Within HSE06, W2Zr3 (I4/mmm) is found to have a mean atomic volume of 20 Å3/atom.
Within HSE06, SnHgSr (P6_3mc) is found to have a mean atomic volume of 29 Å3/atom.
NiBaSi2 (R-3m) was studied in r2SCAN, where its mean atomic volume equals 21 Å3/atom.
Tl2IF5 (P-1) was studied in r2SCAN+rVV10, where its mean atomic volume equals 19 Å3/atom.
Within r2SCAN, CaSb (P-62m) (NM calculation) is found to have a mean atomic volume of 33 Å3/atom.
LiK2BO3 (C2) was studied in r2SCAN, where its mean atomic volume equals 13 Å3/atom. As measured, LiK2BO3 (C2) has a volume of 13.66 Å³/atom (diffraction).
HfAu2Se3 (C2/m) was studied in PBEsol, where its mean atomic volume equals 23 Å3/atom.
Within PBEsol, Cd3HgS3Te (P3m1) is found to have a mean atomic volume of 27 Å3/atom.
Ga7Ni2Y3 (Cmmm) was studied in r2SCAN, where its mean atomic volume equals 18 Å3/atom.
Within PET-OMat-S (machine-learned potential), Zn7MgS4Se4 (P3m1) is found to have a mean atomic volume of 22 Å3/atom.
Al2GaP2Sb (I-4m2) (-1.2% uniaxial deformation along [001]) was studied in rSCAN, where its mean atomic volume equals 23 Å3/atom.
Within r2SCAN, Fe4Er2CaGe4 (Immm) is found to have a mean atomic volume of 18 Å3/atom.